First-principles data

When tetragonal NiYGe₃ in I4mm is calculated with r2SCAN, the E_hull is 111 meV atom⁻¹, the cohesive energy of the solid is 4.58 eV/atom, the electronic DOS g(E_F) is 0.20 per eV per atom, the bare electronic specific heat coefficient γ is 2.30 mJ/(mol K²) and the ρ_calc is 6.83 g/cm³. Experimentally, NiYGe3 (Cmmm) has a Sommerfeld coefficient of 3.6 mJ/(mol K²) (from the heat capacity, on a single crystal).
When Mg2NiIn8 in P4/mmm is calculated with r2SCAN, the E_hull is 35 meV atom⁻¹, the cohesive energy of the solid is 2.56 eV/atom, the electronic DOS g(E_F) is 0.41 per eV per atom, the bare electronic specific heat coefficient γ is 10.6 mJ/(mol K²) and the ρ_calc is 6.79 g/cm³.
When rhombohedral AlPdCaBa in R3m is calculated with r2SCAN+rVV10, the E_hull is 110 meV atom⁻¹, the cohesive energy of the solid is 3.60 eV/atom, the electronic DOS g(E_F) is 0.77 per eV per atom, the bare electronic specific heat coefficient γ is 7.24 mJ/(mol K²) and the ρ_calc is 3.89 g/cm³.
We ran r2SCAN on orthorhombic Co₂ScBC in Cmcm and found that its E_hull is 69 meV atom⁻¹, its cohesive energy of the solid is 5.81 eV/atom, its electronic DOS g(E_F) is 0.54 per eV per atom, its bare electronic specific heat coefficient γ is 6.40 mJ/(mol K²) and its ρ_calc is 6.00 g/cm³.